zirconium tin oxide ZrSn2O6 in P-31m by PET-OMAD-S (machine-learned potential) (remark: without LO-TO splitting) => highest phonon wavenumber at q = 0 (without LO–TO splitting) 690 1/cm
yttrium aluminum silicide Y2AlSi3 in Imm2 by PET-OMat-S (machine-learned potential) (remark: without LO-TO splitting) => highest phonon wavenumber at q = 0 (without LO–TO splitting) 458 1/cm
Fr2Na3I2Br3 in C2/m by PET-MAD-S 1.6 (machine-learned potential) (remark: without LO-TO splitting) => highest phonon wavenumber at q = 0 (without LO–TO splitting) 169 1/cm
cesium silver lead fluoride CsAgPbF6 in P312 by SevenNet-l3i5 (machine-learned potential) (remark: without LO-TO splitting) => highest phonon wavenumber at q = 0 (without LO–TO splitting) 424 1/cm
CsK3Cl8F4 in I4/mmm by PET-MAD-S 1.6 (machine-learned potential) (remark: without LO-TO splitting) => highest phonon wavenumber at q = 0 (without LO–TO splitting) 471 1/cm
Ba2Rh in Fm-3m, on the lattice of Sr2Rh by DFT (PBEsol) (remark: without LO-TO splitting) => highest phonon wavenumber at q = 0 (without LO–TO splitting) 92 1/cm
thallium mercury chloride TlHg5Cl11 in C2/m by r2SCAN+rVV10 (remark: without LO-TO splitting) => highest phonon wavenumber at q = 0 (without LO–TO splitting) 354 1/cm
PtNi2Al3 intermetallic in P4/mmm by PET-OMat-S (machine-learned potential) (remark: without LO-TO splitting) => highest phonon wavenumber at q = 0 (without LO–TO splitting) 337 1/cm
CaTiSeO6 in P312 by DFT (PBEsol) (remark: without LO-TO splitting) => highest phonon wavenumber at q = 0 (without LO–TO splitting) 679 1/cm
D022 VNi3, +3.38% [100]/[001] shear strain by HSE06 hybrid DFT (remark: without LO-TO splitting) => highest phonon wavenumber at q = 0 (without LO–TO splitting) 288 1/cm
MgIn2SeS2Te in P1, in the MgGa2SeS2Te lattice by r2SCAN meta-GGA (remark: without LO-TO splitting) => highest phonon wavenumber at q = 0 (without LO–TO splitting) 377 1/cm
Cd4SeTe3 in I-42m by r2SCAN meta-GGA (remark: without LO-TO splitting) => highest phonon wavenumber at q = 0 (without LO–TO splitting) 169 1/cm
Zr2Ir3Ga2 intermetallic in R-3m by r2SCAN meta-GGA (remark: without LO-TO splitting) => highest phonon wavenumber at q = 0 (without LO–TO splitting) 226 1/cm
SrAlGeF in P4/nmm by r2SCAN meta-GGA (remark: without LO-TO splitting) => highest phonon wavenumber at q = 0 (without LO–TO splitting) 351 1/cm
Li4OBr2 in I4/mmm, +2.25% strain along the [110] axis, no transverse cell relaxation by DFT (PBEsol) (remark: without LO-TO splitting) => highest phonon wavenumber at q = 0 (without LO–TO splitting) 516 1/cm
Ti3WZn2 intermetallic in P4/mmm by PET-MAD-S 1.6 (machine-learned potential) (remark: without LO-TO splitting) => highest phonon wavenumber at q = 0 (without LO–TO splitting) 264 1/cm
monteponite (cadmium oxide), (001) biaxial strain, ε = -1.6% by DFT (PBEsol) (remark: without LO-TO splitting) => highest phonon wavenumber at q = 0 (without LO–TO splitting) 303 1/cm [experiment: unstrained CdO (rocksalt, Fm-3m): highest zone-centre phonon = 262 cm⁻¹ (infrared measurements)]
La3In2 intermetallic in Immm by DFT (PBEsol) (remark: without LO-TO splitting) => highest phonon wavenumber at q = 0 (without LO–TO splitting) 156 1/cm
omega-Nb in P6/mmm, +3% uniaxial strain along [1-100] by GFN1-xTB (tight binding) (remark: without LO-TO splitting) => highest phonon wavenumber at q = 0 (without LO–TO splitting) 142 1/cm
lithium strontium zinc fluoride LiSrZnF6 in P312, (0001) biaxial strain, ε = +0.75% by DFT (PBEsol) (remark: without LO-TO splitting) => highest phonon wavenumber at q = 0 (without LO–TO splitting) 449 1/cm
molybdenum dioxide (MoO2) in R3m by r2SCAN+U+rVV10 (remark: without LO-TO splitting) => highest phonon wavenumber at q = 0 (without LO–TO splitting) 736 1/cm [experiment: MoO2 (monoclinic, P21/c): highest zone-centre phonon = 740 cm⁻¹ (film, Raman spectroscopy)]
Ga2STe2 in Imm2 by DFT (PBEsol) (remark: without LO-TO splitting) => highest phonon wavenumber at q = 0 (without LO–TO splitting) 360 1/cm
Sn3GeS2Se6 in P3m1, (0001) biaxial strain, ε = +1.6% by rVV10 (remark: without LO-TO splitting) => highest phonon wavenumber at q = 0 (without LO–TO splitting) 282 1/cm
Sr2Bi2O7 in Imma, -0.8% uniaxial strain along [001] by CHGNet 0.3.0 (machine-learned potential) (remark: without LO-TO splitting) => highest phonon wavenumber at q = 0 (without LO–TO splitting) 579 1/cm
CaGeN in P4/nmm, [001] axis strained uniaxially by +1% by HSE06 hybrid DFT (remark: without LO-TO splitting) => highest phonon wavenumber at q = 0 (without LO–TO splitting) 745 1/cm
C12H8AgN5O3 in C2, at 2 GPa by rVV10 (remark: without LO-TO splitting) => highest phonon wavenumber at q = 0 (without LO–TO splitting) 3165 1/cm
double perovskite lanthanum cobalt manganite in P21/c by r2SCAN+U (remark: without LO-TO splitting) => highest phonon wavenumber at q = 0 (without LO–TO splitting) 630 1/cm [experiment: highest zone-centre phonon = 642 cm⁻¹ (polycrystal, 295 K, Raman)]
HZO (HfZrO4) in P2/c by r2SCAN meta-GGA (remark: without LO-TO splitting) => highest phonon wavenumber at q = 0 (without LO–TO splitting) 777 1/cm
rubidium calcium iridium hydride RbCaIrH6 in F-43m by HSE06 hybrid DFT (remark: without LO-TO splitting) => highest phonon wavenumber at q = 0 (without LO–TO splitting) 2044 1/cm
chromia (Cr2O3) in R-3c by r2SCANh (remark: without LO-TO splitting) => highest phonon wavenumber at q = 0 (without LO–TO splitting) 698 1/cm
Zr2N2Se in P63/mmc, 8 GPa by r2SCAN meta-GGA (remark: without LO-TO splitting) => highest phonon wavenumber at q = 0 (without LO–TO splitting) 664 1/cm
Nb2NiAl3 in P63/mmc by HSE06 hybrid DFT (remark: without LO-TO splitting) => highest phonon wavenumber at q = 0 (without LO–TO splitting) 540 1/cm